1. rock-salt strontium oxide in Fm-3m, No. 225: PBE calculated smallest valence-to-conduction band gap at the same k-point 3.433 eV; vs observed: smallest direct gap = 5.79 eV (at X, at an unstated temperature, by optical measurements, on a single crystal)
2. Ga3P2As in I-4m2, No. 119: WC calculated smallest valence-to-conduction band gap at the same k-point 1.188 eV
3. B1 lithium hydride, 10 GPa: LDA calculated smallest valence-to-conduction band gap at the same k-point 2.313 eV
4. BiSbSe3 in Cc, No. 9, (010) surface, 7.5-Å-thick slab: HSE06@PBE calculated smallest valence-to-conduction band gap at the same k-point 1.875 eV